C11b MoGe2, -1.2% biaxial strain in the (100) plane
functional: SG4
volume: 14.6 Å³/atom
expt.: unstrained MoGe2 (Pnma): volume = 15.65 Å³/atom (diffraction)

Y8MnSc23O48 (space group P1)
functional: r²SCAN
density: 4.24 g/cm³
energy above competing phases: 43 meV/atom
cohesive energy: 7.08 eV/atom

Sc3CuZn2 (space group Cmmm)
functional: r²SCAN
reflectance (450 nm): 43 %
reflectance (550 nm): 44 %
reflectance (633 nm): 45 %
reflectance (650 nm): 46 %

CoNi2In3 (space group P-3m1)
functional: r2SCAN+rVV10
density of states within about 0.2 eV of the Fermi level: 0.386 states/eV per atom
spin polarisation near the Fermi level: -24.70 %
largest spin moment on one atom: 1.509 μB

Y6AsP3Se2 (space group C2/m)
functional: r²SCAN
resistivity times mean free path along worst axis: 24.8 ×10⁻¹⁶ Ω m²

Ag3(AsO4)2 (space group P21/c)
functional: r²SCAN
energy above hull: 40 meV/atom
cohesive energy: 3.62 eV/atom
density: 5.67 g/cm³

K4LiPa3S8 (space group R-3m)
functional: HSE
computed band gap: 0.00 eV

rhombohedral BaTiO3 (space group R3m), interstitial O
functional: r2SCAN with HSE06 band edges
remark: further charges may be stable
zero phonon line (electron capture at charge +1): 3.01 eV
relaxation energy (electron capture at charge +1): 0.89 eV
mean phonon energy (electron capture at charge +1): 85 meV
lower bound on the Huang Rhys factor (electron capture at charge +1): 10.5
classical barrier to nonradiative capture (electron capture at charge +1): 1.26 eV
emission peak if radiative (electron capture at charge +1): 2.12 eV